Calculated properties

rhombohedral TiVN2 [R-3m, rhombohedral], -2.25% biaxial strain in the (0001) plane by PET-OMat-S (machine-learned potential) → volume 9.0 Å³/atom
K2AsH [Cmcm] by r2SCAN+rVV10 → volume 30.7 Å³/atom
NaScTe2 [R-3m] by r2SCAN+rVV10 → volume 28.4 Å³/atom
orthorhombic LuScSi2 [Amm2, orthorhombic] by PBEsol → volume 18.5 Å³/atom
tetragonal V2Al [I4/mmm, tetragonal] by PET-OMat-S (machine-learned potential) → volume 14.3 Å³/atom
Sr3ZnO4 [Amm2] by r2SCAN (remark: doubtful: two programs disagree under PBEsol) → volume 19.4 Å³/atom
rhombohedral BaTaP2 [R-3m, rhombohedral] by r2SCAN+SOC → volume 22.4 Å³/atom
cubic Ce4Rh12Si [Im-3m, cubic] by r2SCAN → volume 16.5 Å³/atom
trigonal Ti2In2O [P-3m1, trigonal] by r2SCAN+rVV10 → volume 16.3 Å³/atom
alpha-tellurium dioxide [P4_12_12, tetragonal] by r2SCAN → volume 15.1 Å³/atom [measured: volume 14.66 Å³/atom (diffraction)]
trigonal HgTe4 [P3_121, trigonal] by r2SCAN+rVV10 → volume 32.8 Å³/atom
CdI2-type silicon disulfide [P-3m1, trigonal], -1% uniaxial strain along [11-20] by r2SCAN+D3(BJ) → volume 18.0 Å³/atom [measured: unstrained SiS2 (I-42d): volume 21.34 Å³/atom (diffraction)]
rhombohedral In3Sn2 [R-3m, rhombohedral] by r2SCAN → volume 26.8 Å³/atom
orthorhombic ordered CdSe0.75Te0.25 [Pmm2, orthorhombic] by PBEsol → volume 29.5 Å³/atom
Ho5Si3C [P63/mcm] by r2SCAN → volume 21.6 Å³/atom
C6H9Cl3N2O5Sn [P-1] by r2SCAN+rVV10 → volume 12.4 Å³/atom [measured: volume 12.87 Å³/atom (120 K, diffraction)]